At the r2SCAN level, CaCuGa (C2/m, #12) shows a bulk modulus of 60 GPa.
According to HSE12s, CuIn3P2S2 (P-4m2, #115) has a bulk modulus of 68 GPa.
At the r2SCAN+rVV10 level, Rb3ZrS3 (C2/m, #12) shows a bulk modulus of 23 GPa.
According to r2SCAN, Al2CS (R-3m, #166) has a bulk modulus of 43 GPa.
According to PBEsol, Mo4RuPd3 (P4mm, #99) has a bulk modulus of 251 GPa.
At the r2SCAN+rVV10 level, TiNb2S6 (P-3m1, #164) shows a bulk modulus of 48 GPa.
According to PET-OMAD-S (machine-learned potential), Cs2LiSbCl6 (Fm-3m, #225) has a bulk modulus of 22 GPa.
At the r2SCAN level, Sc4MgCuGa2 (R-3m, #166) shows a bulk modulus of 80 GPa.
According to r2SCAN, LaPd2F11 (I4/mcm, #140) has a bulk modulus of 77 GPa.
According to r2SCAN, In2GaAlS6 (C2/c, #15) has a bulk modulus of 35 GPa.
According to r2SCAN+rVV10, Na2Ga4O7 (P-31m) has a bulk modulus of 138 GPa.
At the r2SCAN+D3 level, calcite-type zinc(II) carbonate shows a bulk modulus of 141 GPa. In the lab, it shows a bulk modulus of 124 GPa (compression equation of state).
At the LDA level, CdIn2GeAs4 (I-42m, #121) shows a bulk modulus of 62 GPa.
At the HSE06+D3(BJ) level, 3R-niobium(IV) sulfide shows a bulk modulus of 64 GPa. In experiments on it, the bulk modulus is 57 GPa (3-layer polytype, powder X-ray diffraction in a diamond anvil cell to 14 GPa).
According to optPBE-vdW, PtSnS2Te2 (P3m1, #156) has a bulk modulus of 28 GPa.
According to r2SCAN, Y3Mg3Ag2Zn (P-62m) has a bulk modulus of 61 GPa.